With vdW-DF3-opt2, we obtain for intermetallic Zr$_2$Co (I4/mcm) a formation energy of -0.30 eV per atom. In experiments on it, the formation enthalpy is -79.19 kJ/mol, or -0.2736 eV/atom (298 K, direct synthesis calorimetry). With DFT-r2SCAN, we obtain for Tb3MgHg2 (Cmmm) a formation energy of -0.45 eV per atom. Calculations on Cu$_3$Sb$_2$ (copper antimonide) (Ibam) with DFT-r2SCAN yield a formation energy of 0.09 eV per atom. Calculations on Ta$_2$WO$_8$ (tantalum tungsten oxide) (Cm) with DFT-PBEsol yield a formation energy of -2.63 eV per atom.